{"compound": "CePtN", "space_group": "R-3m", "method": "r2SCAN meta-GGA", "energy of formation [eV/atom]": -0.98}
{"compound": "CaCuI", "space_group": "No. 164", "method": "r²SCAN+rVV10", "energy of formation [eV/atom]": -0.86}
{"compound": "AuGaTe", "space_group": "No. 160", "method": "r2SCAN meta-GGA", "energy of formation [eV/atom]": -0.12}
{"compound": "TaCoSi", "space_group": "No. 189", "method": "r²SCAN+rVV10", "energy of formation [eV/atom]": -0.57}
{"compound": "NH4CoCl3", "space_group": "No. 173", "method": "r²SCAN+rVV10", "energy of formation [eV/atom]": -0.82}
{"compound": "La2VMoO6", "space_group": "No. 14", "method": "r²SCAN+U+rVV10", "energy of formation [eV/atom]": -3.12}
{"compound": "MnAg2Au2", "space_group": "No. 12", "method": "DFT (PBE)", "energy of formation [eV/atom]": -0.02}
{"compound": "Bi2Si2O7", "space_group": "No. 14", "method": "r2SCAN meta-GGA", "energy of formation [eV/atom]": -2.25}
{"compound": "KSi2O4Cl", "space_group": "No. 166", "method": "r2SCAN meta-GGA", "energy of formation [eV/atom]": -2.77}
{"compound": "TeO2", "space_group": "P21/c", "method": "r2SCAN meta-GGA", "energy of formation [eV/atom]": -1.05, "measured": "TeO2 (P43212): formation enthalpy = -322.7 kJ/mol, or -1.115 eV/atom (298.15 K)"}
{"compound": "CoNiPt5", "space_group": "Amm2", "method": "r2SCAN meta-GGA", "energy of formation [eV/atom]": -0.10}
{"compound": "potassium tetrafluoromanganate(III)", "space_group": "No. 2", "method": "r²SCAN+U+rVV10", "energy of formation [eV/atom]": -2.91}
{"compound": "GdTiAsO6", "space_group": "P312", "method": "r²SCAN+U", "energy of formation [eV/atom]": -2.80}
{"compound": "Ba2MgB6O12", "space_group": "No. 164", "method": "r2SCAN meta-GGA", "energy of formation [eV/atom]": -2.77}
{"compound": "Ca2ZnGe", "space_group": "No. 11", "method": "r2SCAN meta-GGA", "energy of formation [eV/atom]": -0.57}
{"compound": "BaAcTl2", "space_group": "No. 123", "method": "r2SCAN meta-GGA", "energy of formation [eV/atom]": -0.51}
{"compound": "MgCuGe3As5", "space_group": "No. 1", "method": "r2SCAN meta-GGA", "energy of formation [eV/atom]": -0.17}
{"compound": "sodium bismuth double tungstate", "space_group": "No. 82", "method": "r²SCAN+rVV10", "energy of formation [eV/atom]": -2.20}
{"compound": "PSI", "space_group": "No. 14", "method": "HSE06+D3", "energy of formation [eV/atom]": -0.13}
{"compound": "KBa2Cd2Pb4", "space_group": "Cmcm", "system": "no spin", "method": "r2SCAN meta-GGA", "energy of formation [eV/atom]": -0.43}
{"compound": "CuAl", "space_group": "No. 187", "method": "r2SCAN meta-GGA", "energy of formation [eV/atom]": -0.14, "measured": "CuAl (η2, C2/m): formation enthalpy = -39.9 kJ/mol"}
{"compound": "RhPtNiAl3", "space_group": "No. 99", "method": "SevenNet-l3i5 (machine-learned potential)", "energy of formation [eV/atom]": -0.92}
{"compound": "ZnWO4", "space_group": "F-43m", "method": "HSE06 hybrid DFT", "energy of formation [eV/atom]": -1.98, "measured": "ZnWO4 (P2/c): formation enthalpy = -293 kcal/mol (298 K)"}
{"compound": "ScMgRhPt", "space_group": "No. 216", "method": "r2SCAN meta-GGA", "energy of formation [eV/atom]": -1.01}
{"compound": "Sn2AsI2", "space_group": "No. 164", "method": "r²SCAN+rVV10", "energy of formation [eV/atom]": -0.27}
{"compound": "K3CoMnS3", "space_group": "No. 6", "method": "r2SCAN meta-GGA", "energy of formation [eV/atom]": -0.96}
{"compound": "Na2HgI4", "space_group": "No. 111", "method": "PET-OMat-S+D3(BJ) (machine-learned potential)", "remark": "doubtful: it relaxed to a cell whose proportions differ from the given one's by over 8%", "energy of formation [eV/atom]": -1.05}
{"compound": "AgCu5S4", "space_group": "P-4", "method": "r2SCAN meta-GGA", "energy of formation [eV/atom]": -0.22}
{"compound": "LaAuSn", "space_group": "No. 189", "system": "spin polarisation off", "method": "r2SCAN meta-GGA", "energy of formation [eV/atom]": -0.81}
{"compound": "ScInYN3", "space_group": "P3m1", "method": "DFT (PBEsol)", "energy of formation [eV/atom]": -1.25}
{"compound": "Zr3Ta2BeSi3", "space_group": "No. 193", "system": "spin polarisation off", "method": "r2SCAN meta-GGA", "energy of formation [eV/atom]": -0.69}
{"compound": "AlI2Cl", "space_group": "Cmc21", "method": "r²SCAN+D4", "energy of formation [eV/atom]": -1.05}